Computed values

Within HSE03, TiAl₂ intermetallic (Cmmm, #65) is found to have a calculated bandgap energy of 0.00 eV.
Within DFT (r2SCAN), Ca₃PCl₃ (Pm3̄m, #221) is found to have an E_form of -2.32 eV atom⁻¹.
actinium uranium oxide (Ac₆UO₁₂) (R3̄, #148) was studied in DFT (r2SCAN), where its conduction-band density-of-states effective mass equals 25 mₑ, its effective density of states at the conduction band edge at 300 K equals 3.1e+21 cm^-3, its energy separation to the next conduction band equals 0.69 eV, its effective mass (holes) equals 6.4 mₑ, its hole DOS effective mass equals 18 mₑ and its effective density of states at the valence band edge at 300 K equals 1.9e+21 cm^-3.
Sr₂Ga₃Sn intermetallic (Fmmm, #69) was studied in DFT (r2SCAN), where its C11 equals 128 GPa, its C12 equals 9.7 GPa, its C13 equals 30.9 GPa, its C22 equals 78.4 GPa, its C23 equals 10.4 GPa and its C33 equals 128 GPa.
non-crystalline (ZnO)₀.₇₂₆(In₂O₃)₀.₁₈₅(Ga₂O₃)₀.₀₈₉ was studied in r2SCAN with HSE06's shift (remark: a learned potential made the glass), where its index of refraction (n) for 633 nm light equals 2.087.
Within r2SCAN+rVV10 shifted to the HSE06 gap, C₁₃H₂₀BrNO₄ (P1̄, #2) is found to have an index of refraction at 589 nm for light polarized 36° from the c-axis of 1.57, a RI at 589 nm (vibration direction 44° from b) of 1.66 and a refractive index at 589 nm in a direction 42° from the a axis of 1.75.
Within r2SCAN with HSE06 band edges, an Al antisite on the Nb site in strontium aluminum niobium oxide (Sr₄AlNbO₈) (P2₁/c, #14) (remark: further charges may be stable) is found to have a (0/2-) thermodynamic transition level above the valence band edge of 1.56 eV and a (0/2-) thermodynamic transition level below the conduction band edge of 3.05 eV.
C₂₈H₂₄HgN₂O₂S₂ (P1̄, #2) was studied in r2SCAN+rVV10, where its Bader volume averaged over N sites equals 13.1 Å^3, its Bader volume averaged over H sites equals 6.5 Å^3, its Bader volume averaged over Hg sites equals 24.9 Å^3, its Bader volume averaged over C sites equals 10.8 Å^3, its Bader volume averaged over O sites equals 17.0 Å^3 and its Bader volume averaged over S sites equals 28.2 Å^3.
Ta3NbV4O20 (Pm) was studied in DFT (r2SCAN), where its conduction-band density-of-states effective mass equals 0.80 mₑ, its effective density of states at the conduction band edge at 300 K equals 1.8e+19 cm^-3, its energy separation to the next conduction band equals 0.05 eV, its effective mass (holes) equals 2.8 mₑ, its hole DOS effective mass equals 4.8 mₑ and its effective density of states at the valence band edge at 300 K equals 2.6e+20 cm^-3.
Within HSE06+SOC, CB electrons in Sr₃Ga₃Ge₂SbO₁₄ (P321, #150) is found to have a thermopower at 300 K for a doping level of 1e+18 cm⁻³ of -372 μV/K, a thermopower at 300 K for a doping level of 1e+19 cm⁻³ of -184 μV/K and a thermopower at 300 K for a doping level of 1e+20 cm⁻³ of -54 μV/K.
Within r2SCAN+rVV10, Pb2Se5 (P1) is found to have a CBM effective mass of 0.32 mₑ.
In experiments on PdSn3 (Cmce), the volume is 22.45 Å³/atom (diffraction). PdSn₃ intermetallic (Cmce, #64) was studied in DFT (r2SCAN), where its V/N equals 23.0 Å³ per atom.
Ti2NbRu (P4/mmm) was studied in DFT (r2SCAN), where its Ti–Ru nearest-neighbor distance equals 2.65 Å and its Ti–Nb nearest-neighbor distance equals 2.86 Å.
gold lead arsenide (AuPbAs) (P3m1, #156) was studied in hybrid DFT (HSE06) (remark: doubtful), where its mean carrier speed at the Fermi energy equals 10.71 10⁵ m/s.
Within DFT (r2SCAN), Zr₂Ti₃Co₂ intermetallic (C2/m, #12) is found to have a magnitude of e²qQ/h at the Co site of 53.3 MHz and a max. NQR freq. (Co) of 11.1 MHz.
manganese iron arsenide (Mn₂FeAs) (F4̄3m, #216) (+3% biaxial strain in (110), no Poisson relaxation) was studied in DFT (PBEsol) (remark: doubtful), where its mean nearest-neighbor separation equals 2.460 Å, its minimum first-shell distance around Fe equals 2.454 Å and its longest center-to-vertex distance in the Fe coordination polyhedron equals 2.525 Å.
LiAgAl (P3m1) was studied in DFT (r2SCAN), where its Drude plasma energy ħΩ_p equals 6.22 eV, its √⟨v_F²⟩ equals 10.4 ×10⁵ m/s, its product of electrical resistivity ρ and carrier mean free path λ equals 13.7 ×10⁻¹⁶ Ω m², its smallest intraband plasma frequency equals 5.06 eV, its maximum plasma energy ħω_p equals 6.73 eV and its product of resistivity and electron mean free path along the most favourable axis equals 11.8 ×10⁻¹⁶ Ω m².
CaMn₃O(PO₄)₃ (P2₁/m, #11) was studied in r2SCAN+U, where its conduction-band density-of-states effective mass equals 2.5 mₑ, its effective density of states at the conduction band edge at 300 K equals 9.8e+19 cm^-3, its separation between the lowest conduction band and the next one of the same spin equals 0.15 eV, its separation between the spin-up and spin-down conduction band minima equals 2.43 eV, its effective mass (holes) equals 5.3 mₑ and its hole DOS effective mass equals 3.4 mₑ.
In the lab, LiCdP (F-43m) shows a = 6.087 Å (MgAgAs type). Within optB86b-vdW, half-Heusler LiCdP (F-43m) is found to have a lattice parameter along the a axis of 6.084 Å.
Ga₄B₆O₁₅ (R3, #146) (at T = 300 K) was studied in DFT (r2SCAN), where its median v_g (heat carriers, highest-κ direction) equals 3.4 km s⁻¹ and its median lifetime of phonons carrying heat along the best-conducting direction equals 14 ps.
Within DFT-LDA, Mg2SeTe (R-3m) (at 2 GPa) is found to have a calculated minimum direct band gap of 1.313 eV.
Within DFT (r2SCAN), β-GaN (at T = 600 K) is found to have a median phonon MFP for thermal transport of 110 nm, a v_median of heat-carrying phonons of 3.9 km s⁻¹ and a median relaxation time τ of the heat carriers of 22 ps.
When C (diamond, Fd-3m) is measured, the smallest direct gap is 7.02 eV (single crystal, 295 K, reflectance) and the hole mass is 0.75 m_e (298 K). Within hybrid DFT (HSE06), C (C2/m, #12) is found to have a calculated minimum direct band gap of 5.934 eV and a hole effective mass (harmonic mean over directions) of 0.490 mₑ.
calcium magnesium gallium nitride (CaMg₂Ga₂N₄) (Cm, #8) was studied in DFT (r2SCAN), where its convex hull distance ΔE_hull equals 14 meV/atom, its cohesive energy equals 4.20 eV atom⁻¹ and its ρ equals 4.20 g cm⁻³.
strontium rhodium silicide (SrRhSi₂) (P2₁/m, #11) was studied in DFT (r2SCAN), where its interband part of Im ε(ω) at a photon energy of 0.5 eV equals 19, its interband part of Im ε(ω) at a photon energy of 0.75 eV equals 20, its interband part of Im ε(ω) at a photon energy of 1 eV equals 19, its interband part of Im ε(ω) at a photon energy of 1.25 eV equals 21, its interband part of Im ε(ω) at a photon energy of 1.5 eV equals 19 and its interband part of Im ε(ω) at a photon energy of 2 eV equals 16.
Within DFT (r2SCAN), barium lanthanum magnesium sulfide (BaLa₂MgS₅) (I4/mcm, #140) (+2% axial strain in the [110] direction) is found to have a V/N of 25.2 Å³ per atom.
Within DFT (r2SCAN), lithium barium copper hydride (LiBa₂CuH₆) (Fm3̄m, #225) is found to have a max. NQR freq. (H) of 0.0071 MHz.
Holes in Ba₂CdB₆O₁₂ (R3̄, #148) was studied in r2SCAN+SOC, where its thermopower at 600 K for a doping level of 1e+18 cm⁻³ equals 783 μV/K, its thermopower at 600 K for a doping level of 1e+19 cm⁻³ equals 585 μV/K, its thermopower at 600 K for a doping level of 1e+20 cm⁻³ equals 386 μV/K and its thermopower at 600 K for a doping level of 1e+21 cm⁻³ equals 186 μV/K.
Within r2SCAN with HSE06 band edges, a Li-site vacancy in CsLiCN₂ (P2/c, #13) (remark: further charges may be stable) is found to have a zero-phonon line for electron capture in charge state 0 of 3.14 eV, a relaxation energy for electron capture in charge state 0 of 0.80 eV, a mean energy of the phonons coupled to electron capture by a center of charge 0 of 59 meV, a configuration-coordinate crossing-point barrier for electron capture by the 0 charge state of 1.71 eV, a luminescence peak if a centre of charge 0 captures an electron radiatively of 2.34 eV and an emission linewidth at 300 K for electron capture by the 0 charge state of 0.57 eV.
ZnTeO₄ (C2/c, #15) was studied in DFT (r2SCAN) (remark: without LO-TO splitting), where its ω_max(Γ) equals 817 1/cm.
Within r2SCAN+rVV10 with HSE06 band edges, a Cd antisite on the Se site in ordered Mg₀.₂Cd₀.₈Se (I4̄, #82) (2c position, (x, y, z) = (0, 0.5, 0.25), growth chemical potentials minimizing the defect's E_form) is found to have a formation energy in the +2 charge state with the Fermi level at the valence band maximum of -0.47 eV.
sodium aluminum hydride (Na₂AlH₅) (P4/mmm, #123) was studied in PBEsol+D3(BJ), where its hole effective mass (harmonic mean over directions) equals 0.824 mₑ.